Simulation summary

* Hg3O2Cl2 in P21/c: DFT-r2SCAN elastic constant C$_{44}$ 9.4 GPa, elastic constant C$_{55}$ 12.5 GPa, elastic constant C$_{66}$ 17.7 GPa, elastic constant C$_{15}$ -0.1 GPa, elastic constant C$_{25}$ -4.7 GPa, elastic constant C$_{35}$ -1.7 GPa
* RbK2Gd(PO4)2 in P-3m1: DFT-r2SCAN depth of the other spin channel's band edge below the valence band maximum 0.06 eV, spin splitting between the conduction band edges 0.93 eV
* ZrNb2N in P4/nmm: DFT-HSE06 lowest Γ-point phonon frequency excluding acoustic modes (imaginary reported as negative) 85.51 cm^-1
* Ru$_{2}$NiSn in P4/mmm, no. 123: HISS electronic density of states near the Fermi level (within about 0.2 eV) 0.457 states/eV per atom, average Fermi velocity 4.018 10⁵ m/s
* Pd$_{3}$Sn$_{2}$Se$_{2}$ in R$\bar{3}$m, no. 166, Mössbauer hyperfine parameters of 119Sn: DFT-r2SCAN average isomer shift relative to CaSnO$_{3}$ or SnO$_{2}$ 2.91 mm/s
* half-Heusler NbFeSb: HSEsol spin magnetic moment μ$_{S}$ on the niobium atom 0.00 μ_B, spin magnetic moment μ$_{S}$ on the iron atom 0.00 μ_B
* 1T-Ta$_{2}$CS$_{2}$: r2SCAN+rVV10 wavelength at the reflectance minimum 620 nm, reflectance at the dip 22 %
* CoCrF$_{5}$ in Immm, no. 71: r2SCAN+U magnitude of the Cr quadrupole coupling constant 2.28 MHz, Cr NQR frequency ν$_{NQR}$ (highest line) 1.26 MHz
* BiTeI in P21/m, Mn on Bi's site: r2SCAN+rVV10 with HSE06 band edges ZPL position for electron capture by a center of charge 0 1.17 eV
* DyPSe3S in P-1, Pm at the Dy position, defect formation energy minimized over growth conditions: r2SCAN+rVV10 with HSE06 band edges defect formation energy with E$_{F}$ halfway between the VBM and CBM -0.04 eV
* SrCo$_{2}$GeAs in I4mm, no. 107: DFT-r2SCAN (remark: The state that began with all its spins parallel has moments of quite other sizes, and lies 7.8 meV per spin above this order in r2SCAN, which is far less than in the model. So its spins don't follow the model, and none of these values can be relied on) mean local plus induced spin moment per Co atom 0.86 μ_B
* Hf$_{3}$Si in Pm$\bar{3}$m, no. 221: DFT-r2SCAN absorption cross section per particle volume (C$_{abs}$/V) for a small sphere immersed in water, 400 to 700 nm 15 μm²/μm³, absorption cross section per particle volume (C$_{abs}$/V) for a small sphere immersed in water, 700 to 1350 nm 4.2 μm²/μm³
* V$_{5}$Cr$_{4}$Pd in P4/mmm, no. 123: DFT-r2SCAN Pd magnetic moment -0.11 μ_B
* ZrCrSi in Pnma, no. 62: DFT-r2SCAN volume dependence of the magnetic moment, ∂ln m/∂ln V 1.46, B 124 GPa
* CsAg$_{2}$AsSe$_{3}$S in Ama2, no. 40: DFT-r2SCAN cell volume per atom 32.5 Å^3/atom
* Fd-3m Ge(110) on F-43m CdS(110): r2SCAN+rVV10 with HSE06 band edges band offset VBM(film) − VBM(substrate) 1.82 eV, band offset CBM(film) − CBM(substrate) 0.38 eV; vs experiment: the interface of Ge with CdS: valence band offset 1.75 eV (Ge's edge is the higher, amorphous Ge on cleaved CdS, photoemission), conduction band offset 0 eV (in size, amorphous Ge on cleaved CdS, photoemission)
* GaAl7O12 in R-3: DFT-r2SCAN u$_{rms}$ of Ga along c at 298 K 0.055 Å, square root of the mean-square displacement (MSD) of Ga along an axis normal to c at 298 K 0.052 Å, u$_{rms}$ of Al along c at 298 K 0.055 Å, square root of the mean-square displacement (MSD) of Al along an axis normal to c at 298 K 0.054 Å, u$_{rms}$ of O along c at 298 K 0.060 Å, square root of the mean-square displacement (MSD) of O along an axis normal to c at 298 K 0.057 Å
* Ta$_{2}$NbO$_{6}$ in P4$_{2}$/mnm, no. 136: r2SCAN shifted to the HSE06 gap long-wavelength index of refraction 3.69, ion-clamped dielectric constant 13.6, birefringence Δn at long wavelengths 0.937, birefringence (λ = 589 nm) 4.447, absorption threshold for vertical transitions at α = 1 μm⁻¹ 1.09 eV
* IrAlO$_{4}$ in P2$_{1}$/c, no. 14: MACE-MPA-0 (machine-learned potential) formation enthalpy -1.80 eV atom⁻¹
* monoclinic ZrO$_{2}$ in P2$_{1}$/c, no. 14, Sc$_\text{Zr}$-Ga$_\text{Zr}$ associate: PBE0 (remark: the host may rearrange around Ga_Zr–Sc_Zr(0)) (0/−2) charge transition level above the VBM 1.91 eV
* C15H10BrClO2S in P-1: DFT-HSE06 calculated E$_{gap}$ 4.33 eV
* YCo2AlC in Cmcm: DFT-r2SCAN a-axis lattice constant 3.812 Å, b-axis length 10.53 Å, c 6.770 Å
* FeCo$_{5}$Al$_{4}$, (110) thin film, about 8 Å thick, with Zn for the outermost Al: vdW-DF2 (remark: doubtful) spin polarisation near the Fermi level -17.74 %
* Li$_{3}$TaO$_{4}$ in C2/m, no. 12, -1% biaxial strain in the (001) plane: PET-MAD-S 1.6 (machine-learned potential) cell volume per atom 9.2 Å^3/atom; vs experiment: unstrained Li3TaO4 (C2/c): volume 9.43 Å³/atom (293 K, diffraction)